Computed values

vdW-DF3-opt2 run on orthorhombic Al4P3Sb [Amm2], +2% axial strain in the [100] direction finished: energy relative to the unstrained cell = 2.956 meV/atom, uniaxial stress, positive in tension = 2.083 GPa
r²SCAN run on tetragonal V4Rh4Pt5 [I4/m] finished: field gradient Vzz (V) = 0.56 ×10²¹ V/m², quadrupole coupling size (V) = 0.710 MHz, highest NQR line (V) = 0.152 MHz, field gradient Vzz (Rh) = 3.25 ×10²¹ V/m², field gradient's asymmetry (Rh) = 0.87
r2SCAN shifted to the HSE06 gap run on layered Li2Ti3O7 finished: refractive index at 589 nm (at 21° from a) = 2.11, refractive index at 589 nm (along b) = 2.12, refractive index at 589 nm (at 14° from c) = 2.19
r²SCAN run on hexagonal BaPt3Zn2 [P6/mmm], (21-31) face finished: work function = 3.6 eV
r²SCAN run on trigonal HfTi3P4 [P3m1] finished: interband ε2 (0.5 eV) = 45, interband ε2 (0.75 eV) = 43, interband ε2 (1 eV) = 36, interband ε2 (1.25 eV) = 30, interband ε2 (1.5 eV) = 31, interband ε2 (2 eV) = 17
r2SCAN+D3(BJ) run on monoclinic Hf2ZrSnSe8 [P2/m], chlorine dopant on a selenium site (site 2 of 4), substituted fraction x = 1/16 finished: density of states within about 0.4 eV of the Fermi level = 0.134 states/eV per atom
GGA-PBEsol run on monoclinic NaLiZnSe2 [C2/m], (010) face, d_slab = 4.0 Å finished: surface ionization energy = 5.2 eV
r²SCAN run on eringaite (Ca3Sc2Si3O12) finished: shear modulus = 81.3 GPa, Young's modulus = 205 GPa, Poisson ratio = 0.26, density = 3.52 g/cm³, hydrostatic bulk modulus = 144 GPa, universal anisotropy index = 0.11
HSE run on monoclinic Cu2FeF6 [C2/c] finished: largest atomic moment = 4.10 μB, magnetisation = 0.00 T, lead of parallel spins over the best other order = -58 meV per magnetic atom
r²SCAN run on alpha-PbO2-type GeO2 finished: calculated band gap = 2.8 eV [measured: GeO2 (amorphous): optical gap 5.63 eV]
r²SCAN run on monoclinic Na4MgGe2Se6 [C2] finished: elastic constant (C11) = 63.4 GPa, elastic constant (C12) = 15.6 GPa, elastic constant (C13) = 17.2 GPa, elastic constant (C22) = 62.5 GPa, elastic constant (C23) = 14.7 GPa, elastic constant (C33) = 51.4 GPa
r2SCAN-L run on Ta2Se3 [P21/m], -3% biaxial strain in the (010) plane finished: volume = 20 Å³ per atom
HSE run on a-Si42.86N57.14 (at.%), nitrogen self-interstitial, site-averaged (remark: this method missed its lab check in oxides; a learned potential made the glass; only 2 of 6 sites gave a value) finished: vertical level above valence band (charge -3 to -2) = 1.18 eV, vertical level below conduction band (charge -3 to -2) = 2.99 eV
PBEsol+DMFT run on Ba2CuZnO4 [P4/mmm], neutral H interstitial, 32-atom cell finished: largest lasting moment of a d shell in the paramagnet = 0.366 μB, largest instantaneous moment of a d shell = 0.866 μB
r²SCAN run on Ca12Pd6Sn [Im-3] finished: plasma frequency = 2.16 eV, rms Fermi velocity = 3.92 ×10⁵ m/s, resistivity times mean free path = 44.9 ×10⁻¹⁶ Ω m², spin polarisation of current = -14 %
r²SCAN run on Ir2Si/AlGaN2(000-1) contact finished: interface energy = 1.87 J/m²
r²SCAN run on Dion–Jacobson perovskite RbSr2Nb3O10 finished: volume = 15 Å³ per atom [measured: volume 14.48 Å³/atom (diffraction)]
r2SCAN with HSE06 band edges run on wurtzite AlAs [P63mc], hydrogen interstitial, growth conditions most conducive to defect formation finished: formation energy with Fermi level in mid gap = 1.87 eV
r2SCAN+SOC run on NiPt2Cu [I4/mmm] finished: orbital moments (spins along c, Ni) = 0.067 μB
r²SCAN run on monoclinic Zn2Sn2AsP3 [C2], temperature: 300 K finished: frequency below which heat is carried (50%) = 43 cm-1, frequency below which heat is carried (90%) = 94 cm-1
HSE run on monoclinic RaLaBr5 [C2/c] finished: calculated least direct gap = 4.52 eV, calculated band gap with spin-orbit coupling = 4.43 eV, calculated least direct gap with spin-orbit coupling = 4.43 eV
r2SCAN+rVV10 run on orthorhombic Cs5AsSe4F2 [Amm2] finished: distance to the next valence band = 0.05 eV
WC run on Pb2Sn4Te3Se3 [C2/m] finished: calculated band gap = 0.0 eV
HSE run on rhombohedral NaCeIn2I6 [R3] finished: calculated band gap = 3.3 eV
r²SCAN run on orthorhombic ZrO2 [Pca21] finished: depth of the self-trapped hole's level = 1.51 eV, hole self-trapping energy = 0.52 eV
r2SCAN+rVV10 run on tetragonal RuBi4Br2 [I4/m], +3% biaxial strain in (110), no Poisson relaxation finished: calculated smallest direct gap = 1.142 eV
r²SCAN run on LiGeSb [P63mc] finished: lowest optical phonon at the zone centre (negative if imaginary) = 30.93 cm⁻¹
r2SCAN with HSE06 band edges run on Ba2CaF6 [Immm], O on F's site, site 8l at 0 0.23 0.15 finished: unpaired electrons (charge +3) = 0.00, unpaired electrons (charge +2) = 1, unpaired electrons (charge +1) = 0.00, unpaired electrons (charge 0) = 1, unpaired electrons (charge -1) = 0.00
r²SCAN run on rhombohedral Ga7N2P2Sb3 [R3m] finished: volume = 21 Å³ per atom
G0W0+BSE run on tetragonal KTaF6 [P42/mcm], at the lattice parameters of AgTaF6 finished: binding energy of the lowest direct exciton = 3.999 eV, energy of the lowest bright exciton = 8.089 eV, refractive index at 589 nm with excitons = 1.444
r²SCAN run on Pb4ZnS3Se2 [I4mm] finished: lowest optical phonon at the zone centre (negative if imaginary) = -114.6 cm⁻¹
r2SCAN+rVV10 run on C28H30N4O14S2 [P-1] finished: mean Bader basin volume (C) = 9.8 Å³, mean Bader basin volume (H) = 4.4 Å³, mean Bader basin volume (O) = 17.7 Å³, mean Bader basin volume (N) = 12.3 Å³, mean Bader basin volume (S) = 5.1 Å³